Simulation summary

crystal	space group	method	ΔHf [eV per atom]	expt.
Zr6NiTe2	P-62m	PBE	-0.6	-
AgAuBr4	I4/mcm	r2SCAN+rVV10	-0.2	-
TlSeO4	R32	HSE06	-0.7	-
Lu2ZnHfO6	Ibca	r2SCANh	-3.3	-
AlB2-type NbB2	P6/mmm	r²SCAN	-0.8	formation enthalpy -251.2 kJ/mol (298 K)
AlPN2	P21	r²SCAN	-0.9	-
Rb2AgAuCl6	C2/m	r2SCAN+rVV10	-1.3	-
K3TaSe2S2	Fmm2	r2SCAN+rVV10	-1.4	-
CsTaS3	Cmc2_1	r2SCAN+rVV10	-1.4	-
BaCeO3	R-3	PBE	-3.1	BaCeO3 (Pnma): formation enthalpy -1690 kJ/mol (298.15 K, solution calorimetry in HCl + KI)
Ba3ZrTi2O9	Cmm2	rVV10	-3.4	-
NaCrBr3	P-1	r2SCAN+rVV10	-1.3	-
ScInPb2	P4/mmm	r²SCAN	-0.2	-
ZnNi3O4	R-3m	r²SCAN	-1.2	-
NaZnAs	P6_3/mmc	r2SCAN+rVV10	-0.5	-
Cd3STe2	I-4m2	PBE	-0.5	-